How well do first-principles methods describe tetragonal SrMoO4?

C33
- calculated, DFT-r2SCAN: 108.5 GPa
- calculated, PET-OMAD-S (machine-learned potential): 100.1 GPa
- calculated, PET-OMat-S (machine-learned potential): 93.11 GPa
- calculated, DFT-PBEsol: 104.4 GPa
- calculated, DFT (LDA): 114.2 GPa
- expt.: 104.2 GPa (tetragonal)
- expt.: 104 GPa (ultrasound velocities)
- expt.: 104.19 GPa (single crystal)

Young's modulus
- calculated, DFT (LDA): 94.63 GPa
- calculated, PET-OMAD-S (machine-learned potential): 84.08 GPa
- calculated, DFT-PBEsol: 87.31 GPa
- calculated, r2SCAN+rVV10: 96 GPa
- calculated, r2SCAN+U: 92 GPa
- calculated, PET-OMat-S (machine-learned potential): 77.63 GPa
- calculated, DFT-r2SCAN: 92 GPa
- expt.: 87 GPa

C44
- calculated, PET-OMAD-S (machine-learned potential): 32.93 GPa
- calculated, DFT-r2SCAN: 36.4 GPa
- calculated, PET-OMat-S (machine-learned potential): 30.04 GPa
- calculated, DFT (LDA): 36.75 GPa
- calculated, DFT-PBEsol: 33.74 GPa
- expt.: 34.9 GPa (tetragonal, single crystal, 298 K)
- expt.: 35 GPa (tetragonal)

C13
- calculated, DFT (LDA): 55.58 GPa
- calculated, DFT-PBEsol: 46.1 GPa
- calculated, PET-OMAD-S (machine-learned potential): 43.89 GPa
- calculated, PET-OMat-S (machine-learned potential): 40.51 GPa
- calculated, DFT-r2SCAN: 46.32 GPa
- expt.: 48 GPa (tetragonal, single crystal, 298 K)
- expt.: 44.36 GPa (single crystal)

Static dielectric constant
- calculated, LDA+U: 10.01
- calculated, r2SCANh: 9.04
- calculated, DFT-PBEsol: 9.99
- calculated, DFT-r2SCAN: 9.23
- calculated, PBE+U: 10.4
- calculated, DFT-PBE: 10.3
- calculated, revPBE+D3: 9.98
- calculated, PBE0: 9.5
- calculated, DFT-HSE06: 9.58
- calculated, BLYP: 10.3
- calculated, HSE06+D3: 9.18
- calculated, DFT (LDA): 9.85
- calculated, B3LYP: 9.54
- calculated, HSEsol: 9.3
- expt.: 9.49 (ceramic, microwave frequency)

Volume
- calculated, BLYP: 15.7 Å³/atom
- calculated, the RPA on the volume (on r2SCAN's orbitals): 14.55 Å³/atom
- calculated, HSEsol: 14.18 Å³/atom
- calculated, B3LYP: 15.21 Å³/atom
- calculated, PBE0: 14.73 Å³/atom
- calculated, AFQMC on the volume (with the RPA's size correction): 14.5 Å³/atom
- calculated, revPBE: 15.78 Å³/atom
- calculated, DFT-PBEsol: 14.41 Å³/atom
- calculated, r2SCAN+U: 14.62 Å³/atom
- calculated, DFT-PBE: 15.16 Å³/atom
- calculated, PET-OMat-S (machine-learned potential): 15.15 Å³/atom
- calculated, DFT-r2SCAN: 14.62 Å³/atom
- calculated, DFT (LDA): 13.71 Å³/atom
- calculated, r2SCAN+D3(BJ)-ATM: 14.48 Å³/atom
- expt.: 14.59 Å³/atom (diffraction)
- expt.: 14.71 Å³/atom (diffraction)

Lattice thermal conductivity at 300 K
- calculated, Boltzmann equation in PET-MAD, on a structure that the potential relaxed and DFT didn't, by the Boltzmann equation in a learned potential: 3.77 W/(m K)
- calculated, Boltzmann equation in the hybrid HSE06, by the Boltzmann equation in HSE06: 3.04 W/(m K)
- calculated, PET-OMat-S (machine-learned potential): 2.632 W/(m K)
- calculated, Boltzmann equation in the hybrid HSE06: 3.04 W/(m K)
- calculated, DFT-PBEsol: 3.046 W/(m K)
- calculated, Boltzmann equation in r2SCAN: 3.7 W/(m K)
- calculated, Boltzmann equation in r2SCAN+U: 3.69 W/(m K)
- calculated, PET-MAD-S 1.6 (machine-learned potential): 3.63 W/(m K)
- calculated, DFT-r2SCAN: 3.62 W/(m K)
- expt.: 4.2 W/(m K) (thermal conductivity, in the basal plane, 300 K)
- expt.: 4.04 W/(m K) (thermal conductivity, in the basal plane, 295 K, quoted from Flournoy and Brixner 1965)
- expt.: 4 W/(m K) (thermal conductivity, tetragonal, single crystal, along a, 300 K)

Entropy at 300 K
- calculated, DFT-PBEsol: 136 J/(K mol SrMoO4)
- calculated, PET-OMAD-S (machine-learned potential): 138.1 J/(K mol SrMoO4)
- calculated, DFT-r2SCAN: 132.8 J/(K mol SrMoO4)
- expt.: 136.6 J/(mol K) (standard entropy, 298.15 K, low-temperature calorimetry)
- expt.: 128.9 J/(mol K) (standard entropy, tetragonal, 298 K)
- expt.: 30.8 cal/(mol K) (standard entropy, 298 K)

Grüneisen parameter at 300 K
- calculated, first-order quasi-harmonic phonons in HSE06 (with r2SCAN's k-mesh correction): 1.31
- calculated, DFT-PBEsol: 1.218
- calculated, r2SCAN, quasi-harmonic to first order: 1.2
- calculated, PET-OMAD-S (machine-learned potential): 1.165
- calculated, DFT-r2SCAN: 1.224
- expt.: 0.995 (298 K, Hill average from single-crystal elastic constants, ultrasonic pulse)
- expt.: 1.034 (Hill average from single-crystal elastic constants, ultrasonic pulse)

Debye temperature
- calculated, optB86b-vdW: 368 K
- calculated, RPBE: 320 K
- calculated, DFT (LDA): 371 K
- calculated, DFT-PBE: 348 K
- calculated, DFT-HSE06: 366 K
- calculated, vdW-DF2: 364 K
- calculated, B3LYP: 361 K
- calculated, r2SCAN+rVV10: 380 K
- calculated, rev-vdW-DF2: 368 K
- calculated, vdW-DF-cx: 366 K
- calculated, DFT-r2SCAN: 375 K
- calculated, DFT-PBEsol: 363.4 K
- calculated, PBE0: 367 K
- calculated, PET-OMAD-S (machine-learned potential): 356.1 K
- expt.: 252 K (scheelite, from elastic constants)
- expt.: 373 K (calorimetric, relaxation calorimetry)